Simulation summary

Cu (space group Fm-3m) | MACE-MPA-0 (machine-learned potential) | volume: 12.1 Å³/atom [expt.: volume = 11.50 Å³/atom (diffraction)]
Sn4O(PO4)2 (space group I4_1/a, tetragonal) | r2SCAN+rVV10 | volume: 19.1 Å³/atom
ordered Si0.5Ge0.25Sn0.25 (space group Pmm2, orthorhombic), +1.5% (001) biaxial strain | PET-OMAD-S (machine-learned potential) | volume: 24.2 Å³/atom
NbP (space group P-6m2, hexagonal) | PBEsol | volume: 15.6 Å³/atom
CsHIF7 (space group P-1, triclinic) | PBE | volume: 18.6 Å³/atom [expt.: volume = 16.32 Å³/atom (120 K, diffraction)]
Na3HfF7 (space group Fmm2, orthorhombic) | HSE06 | volume: 13.9 Å³/atom
K2BaCu3Sb3 (space group R-3c) | r2SCAN+rVV10 | volume: 28.6 Å³/atom
PbC4O4 (space group C2/m) | r2SCAN+rVV10 | volume: 12.9 Å³/atom
Al (space group Fm-3m, cubic), +0.75% (001) biaxial strain | PBEsol (remark: doubtful: the k-mesh, or the interpolation on it, may be too coarse) | volume: 16.4 Å³/atom [expt.: unstrained Al (Fm-3m): volume = 16.60 Å³/atom (diffraction)]
α-quartz SiO2 (space group P3121), +2.4% uniaxial strain along [0001] | PET-MAD-S 1.6 (machine-learned potential) | volume: 12.9 Å³/atom [expt.: unstrained SiO2 (P3221): volume = 12.55 Å³/atom (diffraction)]
zinc-blende CdO | r2SCAN+rVV10 | volume: 16.1 Å³/atom [expt.: CdO (Fm-3m): volume = 12.94 Å³/atom (diffraction)]
cubic BAs | PBEsol | volume: 13.7 Å³/atom [expt.: volume = 13.63 Å³/atom (diffraction)]
Li4CdP2 (space group Pmm2, orthorhombic) | r2SCAN+rVV10 | volume: 15.6 Å³/atom
CeIr2Be2 (space group I4/mmm) | r²SCAN | volume: 15.5 Å³/atom
Sc3MgZr4Pt8 (space group Pm-3m, cubic) | PBEsol | volume: 17.6 Å³/atom
B1 SrO | WC | volume: 16.8 Å³/atom [expt.: volume = 14.99 Å³/atom (diffraction)]
Sc4CuAu3 (space group Im-3m) | r²SCAN | volume: 18.9 Å³/atom
Cu2ZrS3 (space group P-3m1, trigonal) | r²SCAN | volume: 18.6 Å³/atom
6H-SiC, initialized in form 2 of P63mc | MEAM (force field) | volume: 10.4 Å³/atom [expt.: volume = 10.36 Å³/atom (6-layer polytype, diffraction)]
Sm2Ir2Cd (space group P4/mbm, tetragonal) | r²SCAN | volume: 22.2 Å³/atom
Co2F7 (space group C2/c, monoclinic) | r2SCAN+U | volume: 13.3 Å³/atom
SrMoS4 (space group I41/a) | PBEsol | volume: 25.1 Å³/atom
Li3Al2 (space group R-3m, rhombohedral) | PBEsol | volume: 15.9 Å³/atom
rock-salt ZnS (space group Fm-3m) | PET-OMAD-S (machine-learned potential) | volume: 15.8 Å³/atom [expt.: ZnS (10-layer polytype, P63mc): volume = 19.76 Å³/atom (diffraction)]
2H-SnS2 (space group P-3m1, trigonal), -1% (0001) biaxial strain | PBE+D3(BJ) | volume: 22.2 Å³/atom
zinc-blende GaAs (space group F-43m, cubic) | r²SCAN | volume: 22.7 Å³/atom [expt.: volume = 22.59 Å³/atom (diffraction)]
BaAgAuSb2 (space group P4/nmm) | r²SCAN | volume: 27.1 Å³/atom
CoTi3 (space group P4/mmm, tetragonal) | PBEsol | volume: 14.4 Å³/atom
ordered Hf0.5Zr0.5Pt (space group Amm2, orthorhombic) | r²SCAN | volume: 18.9 Å³/atom
LaBiTe3 (space group C2/m) | r2SCAN+rVV10 | volume: 37.7 Å³/atom
MoWC (space group Pmn2_1, orthorhombic) | PET-OMAD-S (machine-learned potential) | volume: 12.2 Å³/atom
CaCoNi3B (space group P6/mmm, hexagonal) | r²SCAN | volume: 12.5 Å³/atom